Computed values

crystal  space group  case  functional  remark  result  observed
hexagonal HfI₃  P6₃/mcm  -  DFT-HSE06  -  calculated band-gap energy (incl. SOC) 0.00 eV  -
tetragonal U(P₂S₆)₂  I4₁/a  -  r²SCAN+rVV10  -  magnetization 0.057 T  -
orthorhombic Mo₃Tc₂Si₃  Ibam  spin-orbit: if heavy  r²SCAN with the coupling to phonons  -  linear specific heat coefficient γ_el (r2SCAN, incl. any SOC correction) 29.75 mJ/(mol K²)  -
rhombohedral ordered SrZn₀.₂₅Hg₀.₇₅O₂  R-3m  -  DD-RSH-CAM  -  calculated band gap 5.44 eV  -
monoclinic CsGaS₃  P2₁/c  neutral Ga self-interstitial (Gaᵢ), 40 atoms per supercell  DFT-HSE06  -  calculated maximum bandgap in the neighbourhood of the Fermi energy 1.526 eV; calculated energy gap between occupied and unoccupied states 1.184 eV; net spin magnetic moment per cell 1 μ_B; maximum atom-resolved spin moment 0.288 μ_B  undoped CsGaS3 (P21/c): band gap 2.78 eV (powder, optical absorption edge)
monoclinic AlOF  P2₁/c  -  DFT-r2SCAN  -  c-axis hole effective mass 3.0 m_e; effective hole mass parallel to b 5.2 m_e  -
Ba2Rh2Pb  C2/c  -  DFT-r2SCAN  -  density 8.31 g/cm³; E_hull (compound itself excluded from the hull) 32 meV atom⁻¹; crystal binding energy relative to isolated atoms 3.97 eV per atom; DOS(E_F) 0.50 per eV per atom  -
cubic ErPt₂  Fd-3m  -  DFT-r2SCAN  4f levels left out  calculated band gap 0.00 eV  -